First-principles data

r²SCAN+rVV10 predicts that Ba3Ca2Bi4 (space group C2/m) has a real part of the dielectric constant at a wavelength of 633 nm of 17 and an ε_2 at 633 nm of 7.4.
r²SCAN+DMFT at 600 K with a fixed double counting gives orthorhombic Mn2B a magnetic-ion PDOS normalized to the total DOS at the poorer DMFT gap edge (0 when the gap is absent or determined by a wide band) of 0.00 %.
r²SCAN with HSE06 band edges gives a sulfur-site vacancy (V_S) in CuGePS (space group R3m) (growth conditions giving the lowest defect formation energy) (remark: further charges may be stable) an energy of formation for net charge 0 with the electron chemical potential at the VBM of 0.76 eV.
HSE06 predicts that Cd4Cu2S5O (space group C2/m) (under 2.5 GPa pressure) has a near-Fermi-level density of states (DOS, window half-width ≈ 0.4 eV) of 0.116 states/eV per atom.
r²SCAN+U+rVV10 predicts that Tl2MnBr3F (space group Immm) has a theoretical direct band gap of 2.38 eV and a theoretical SOC-corrected band gap of 2.10 eV.
When unstrained PdTe (P63/mmc) is measured, the volume is 21.17 Å³/atom (diffraction). AM05 predicts that kotulskite (PdTe) (space group P63/mmc) (-2.25% uniaxial strain along [0001]) has a V/N of 21 A^3/atom.
r²SCAN+rVV10 predicts that Im-3m Cr(100) on P21/c Ag2SiS3(001) has a shortest nearest-neighbor distance across the interface of 2.33 Å and an interface dipole of -1.08 eV.
r2SCAN predicts that Sr2Pd4As3P (space group P-4m2) has a L* value of 78, a CIELAB a* of -1, a b* of 27 and a chroma C* of 27.